* orthorhombic perovskite samarium ferrite: BLYP (remark: 4f moments left out) spin moment of Fe 3.55 μB [experiment: ordered moment 3.692 μB (single crystal, for Fe, single-crystal neutron diffraction at 300 K)]
* FeSb2O4 [P42/mbc]: r2SCAN meta-GGA spin moment of Fe 3.41 μB [experiment: ordered moment 3.8 μB (for Fe, roughly, at 4.2 K, by neutron diffraction, on a powder)]
* Fe2Ge3 [P-4c2]: revTPSS spin moment of Fe 0.44 μB
* beta-FeB [Pnma]: r2SCAN meta-GGA spin moment of Fe 2.19 μB [experiment: ordered moment 1.1 μB (for Fe, 4 K, magnetisation)]
* berthierite (FeSb2S4) [Pnma]: rev-vdW-DF2 spin moment of Fe 0.00 μB
* iron thiophosphate [C2/m]: MS2 spin moment of Fe 0.00 μB [experiment: ordered moment 4.52 μB (monoclinic layered, single crystal, for Fe, 2 K, single-crystal neutron diffraction)]
* FeI2 [P-3m1]: revPBE+D3 (remark: D3 may have made this false) spin moment of Fe 3.42 μB [experiment: ordered moment 3.7 μB (for Fe)]
* ε-FeSi [P213]: r²SCAN+D3 spin moment of Fe 0.00 μB